Calculated properties

## C15H17N5O [P-1]
r²SCAN+rVV10 results
conduction-band density-of-states effective mass: 6.5 m0
electron effective density of states (Nc) at 300 K: 4.2e+20 cm⁻³
E_CB2 − E_CB1: 0.00 eV
hole mass: 11 m0
density-of-states mass md* for holes: 8.6 m0
effective DOS Nv (T = 300 K): 6.3e+20 cm⁻³

## CaMnO8P2Sr [P-1]
hybrid DFT (HSE06) results
ε∞: 2.76
n: 1.66
birefringence: 0.024
sub-gap reflectivity R: 0.062
electronic dipole polarizability: 14.8 Å³ per formula unit

## BeCu2Se4Si [I-42m]
DFT (r2SCAN) results
rigidity modulus: 36.5 GPa
elastic modulus (E): 94.4 GPa
Poisson coefficient: 0.29
volumetric mass density: 5.06 g cm⁻³
bulk modulus B: 75.9 GPa
universal anisotropy factor AU: 0.60

## Ce6IrO12 [R-3]
SevenNet-0 (machine-learned potential) results
lowest zone-center optical phonon frequency (negative if imaginary): 88.45 cm-1

## YRuRhSi2 [I-4m2]
hybrid DFT (HSE06) results
calculated band gap Eg: 0.00 eV

## AlLa3Ni3 [Cmcm]
DFT (r2SCAN) results
bare intraband plasma frequency ħω_p: 2.84 eV
unscreened plasma energy (minimum over polarisation directions): 2.50 eV
energy of the lowest plasmon mode: 11.95 eV
plasmonic quality factor −ε1/ε2 at 633 nm: 0.23
solar absorptance of an opaque sample: 37 %
T_vis of a 10 nm film: 22 %

## monoclinic AlNbO4
DFT (r2SCAN) results
self-trapped electron level depth: 1.19 eV
self-trapping energy EST for electrons: 0.38 eV
energy level below the CBM of an electron self-trapped on Nb: 1.19 eV

## Sr2LuNbO6 [P21/c], neutral Lu vacancy, 40-atom cell
DFT (PBEsol) results
total magnetic moment per cell: 3 μ_B
maximum local spin moment: 0.238 μ_B

## Ni2RhCu [Cm]
DFT (r2SCAN) results
per-atom electron population of the occupied Ni(3d) states: 8.8
occupied Ni 3d band centre relative to EF: -2.06 eV
per-atom electron population of the occupied Rh(4d) states: 8.4
occupied Rh 4d band centre relative to EF: -3.01 eV
per-atom electron population of the occupied Cu(3d) states: 9.7
occupied Cu 3d band centre relative to EF: -2.87 eV

## LiTe2V [P6_3/mmc]
DFT (PBEsol) results
lowest zone-center optical phonon frequency (negative if imaginary): 35.71 cm-1

## B2Mo2W [P4/mbm], slab: large
RPBE results
remark: −1.61 eV on another face
RPBE-calculated oxygen adsorption energy ΔE_O*: -1.32 eV

## CdCu2SSe3Si [Cm], F replacing Se, under growth conditions most conducive to the defect, on the 2a site at (0.64, 0, 0.22)
r²SCAN with HSE06 band edges results
defect formation energy E^f for a mid-gap Fermi level: 1.41 eV

## VFeCoIr [Pmmm]
DFT (r2SCAN) results
net magnetization: 0.69 μ_B/atom

## CuB0.75Al0.25Se2 [I-42d], randomly substituted solid solution
DFT (r2SCAN) results
alloy mixing energy E_mix: 22.4 meV per atom
ΔH_mix/[x(1 − x)]: 0.477 eV per shared site
volumetric mass density: 5.44 g cm⁻³
excess volume relative to Vegard's law: 0.1 %

## Fe3Ni [P2/m], +1% uniaxial deformation along [100]
PBEsol+SOC results
density of electronic states g(E) within roughly 0.2 eV on either side of the Fermi level: 0.996 states/eV per atom
maximum local spin moment: 2.470 μ_B
largest magnitude of the atomic orbital moment μL: 0.050 μ_B

## HfSiTi [P4/nmm], +1.6% uniaxial deformation along [110]
HISS results
lowest zone-center optical phonon frequency (negative if imaginary): 109.2 cm-1

## La4ScTe5 [R-3m]
r²SCAN+rVV10 results
incompressibility: 62 GPa

## tetragonal AlGaAs2(112) [zincblende (110)] covered by cubic NaCl(100), coincidence cell 3
r²SCAN+rVV10 results
work of separation (WoS): 0.328 J m-2
minimum atom–atom distance between film and substrate: 2.34 Å
interfacial dipole shift: -1.74 eV

## CoNi5 [C2/m]
PET-OMat-S (machine-learned potential) results
mean atomic volume: 10.8 Å³ per atom

## TiWFe3Be [P63mc], double counting: fixed, bands: r2scan, kelvin: 600
r²SCAN+DMFT at 600 K with a fixed double counting, paramagnetic results
Eg (DMFT, paramagnetic): 0.0 eV
largest persistent on-site moment along one axis in the paramagnetic DMFT solution: 0.62 μ_B
maximum instantaneous local moment along a single axis (DMFT): 1.82 μ_B

## Rb8Ga5H15 [Fd-3]
DFT (r2SCAN) results
average Bader volume of Rb: 30.5 Å³
average Bader volume of Ga: 20.2 Å³
average Bader volume of H: 15.5 Å³

## Rb2Ni(H2P2O7)2·2H2O (001) [P-1], O-terminated, with HO beneath, from the bulk band edges
r²SCAN+U results
surface ionization energy: 7.48 eV

## rhombohedral Bi2Te3 [R-3m]
revPBE+D3 results
c33: 56.9 GPa
c44: 42.3 GPa
c66: 31.0 GPa
measured: C33 47.68 GPa (single crystal, 300 K, sound velocity), C44 27.38 GPa (single crystal, 300 K), C66 23.35 GPa (single crystal, 300 K, sound velocity)

## C14H6N2O4 [P-1]
r²SCAN+rVV10 results
mean atomic volume: 9.6 Å³ per atom